Calculated properties

orthorhombic RbHg2F in #63 by r2SCAN+rVV10 → electron density of states mass 1.3 m_e, effective density of conduction states at 300 K 3.9e+19 per cm³, distance to the next conduction band 1.04 eV, hole mass 1.3 m_e, hole density of states mass 2.9 m_e, effective density of valence states at 300 K 1.2e+20 per cm³
In2Si2O7 in Fd-3m by r²SCAN → bulk modulus 263 GPa
orthorhombic manganese metasilicate in #60 by r2SCAN+U → distance to the next valence band of its spin 0.00 eV
orthorhombic Co5CuTi6 in #65, +2% equibiaxial strain in (100) by PBEsol → volume 13 Å³/atom
orthorhombic Fe5Ga in #65 by r2SCAN + SOC → spin magnetisation 2.10 T
cubic ThRh3 in #221 by revPBE → volume 18 Å³/atom [lab value: volume = 17.82 Å³/atom (diffraction)]
orthorhombic lanthanum rhodate in #62, chlorine dopant on an oxygen site, 8d site (0.2, 0.55, 0.7) by HSE06 (remark: further charges may be stable) → transition level above valence band (+1/0) 1.69 eV, transition level below conduction band (+1/0) 0.44 eV
Cs2GeO2Se in Pbcm by HSE06 → calculated least direct gap 3.28 eV, calculated band gap with spin-orbit coupling 3.25 eV
tetragonal HfZrGe2O8 in #111 by WC → volume 10 Å³/atom
orthorhombic Sc2Pd3Cu3 in #47 by r²SCAN → mean Bader charge (Sc) 1.64 e, mean Bader charge (Pd) -0.81 e, mean Bader charge (Cu) -0.28 e
monoclinic Fe2Pt2Cu in #12 by r²SCAN → plasma frequency 5.66 eV, rms Fermi velocity 6.01 ×10⁵ m/s, resistivity times mean free path 11.0 ×10⁻¹⁶ Ω m², lowest plasma frequency 5.50 eV, highest plasma frequency 5.80 eV, resistivity times mean free path along best axis 10.6 ×10⁻¹⁶ Ω m²
cubic tin(IV) selenide in #205, ISPIN = 1 by r2SCAN+rVV10 → formation energy -0.2 eV/atom [lab value: SnSe2 (P-3m1): formation enthalpy = -124.7 kJ/mol (298 K)]
tetragonal HfGeTe in #129, free holes by r2SCAN + SOC (remark: The undoped crystal's own electrons and holes change the coefficient by 10 μV/K or more up to 10²¹ per cm³ at 300 K, up to 10²¹ at 600 K and up to 10²¹ at 900 K, and the second set's often at heavier doping and lower temperature too. Those values, of which some even have their sign reversed, hang on the overlap, and on giving electrons and holes the same relaxation time. r2SCAN can close a real gap. HSE06 gives these bands no gap) → highest power factor over relaxation time (900 K) 2.5 ×10¹⁰ W/(m K² s)
rhombohedral magnesium thiogallate in #166 by r2SCAN+rVV10 → electrons per atom (filled shells, Ga 4s) 1.0, band centre from the valence band top (filled shells, Ga 4s) -7.99 eV, electrons per atom (filled shells, Ga 4p) 1.6, electrons per atom (filled shells, S 3p) 4.8, band centre from the valence band top (filled shells, S 3p) -2.73 eV
orthorhombic LaCoGe2 in #63 by r²SCAN → largest atomic moment 1.06 μB, magnetisation 0.00 T, size of the spin polarisation at Fermi level 0.00 %, lead of parallel spins over the best other order -36 meV per magnetic atom
CuPt-ordered GaAs0.5P0.5 in #160, carbon dopant on a phosphorus site by r2SCAN with HSE06 band edges → transition level above valence band (0/-1) 0.04 eV, transition level below conduction band (0/-1) 1.81 eV
V2C(010) on InGaSb2(100) [zincblende (110)] by r2SCAN+rVV10 (remark: this method failed a lab check: work of separation) → work of separation 2.46 J/m²
Zr3Fe2Cu in Cmmm, +2% biaxial strain in the (001) plane, other dimensions held by r²SCAN → density of states within about 0.2 eV of the Fermi level 0.605 states/eV per atom, energy relative to the unstrained cell 13.71 meV/atom, mean in-plane stress, positive in tension 6.576 GPa
trigonal In4Al2As3Sb3 in #156 by PBEsol (remark: without LO-TO splitting) → highest zone-center phonon 331 cm-1
monoclinic CaAgSbTe3 in #11, tellurium self-interstitial, in the growth environment that most promotes this defect by r2SCAN+rVV10 with HSE06 band edges → formation energy with Fermi level at valence band top (charge +2) 0.32 eV, formation energy with Fermi level at valence band top (charge +1) 0.84 eV, formation energy with Fermi level at valence band top (charge 0) 1.38 eV, formation energy with Fermi level at valence band top (charge -1) 2.40 eV, formation energy with Fermi level at valence band top (charge -2) 3.14 eV
Er3InN in Pm-3m by r²SCAN → unscreened plasma energy of free electrons 3.33 eV, lowest plasmon 0.76 eV, interband onset 1.16 eV, width of clear window above plasmon 0.40 eV, sunlight absorbed by an opaque piece 52 %, daylight through a 10 nm film 20 %
ScHf2VC4 in P2/m by PET-OMAD-S (machine-learned potential) (remark: without LO-TO splitting) → highest zone-center phonon 724 cm-1
BaMgO2 in Cmcm, interstitial O by r2SCAN with HSE06 band edges (remark: further charges may be stable) → zero phonon line (hole capture at charge -1) 2.74 eV, classical barrier to nonradiative capture (hole capture at charge -1) 0.06 eV
Cd3MgS2Se2 in R-3m by MACE-MPA-0 (machine-learned potential) → volume 22 Å³/atom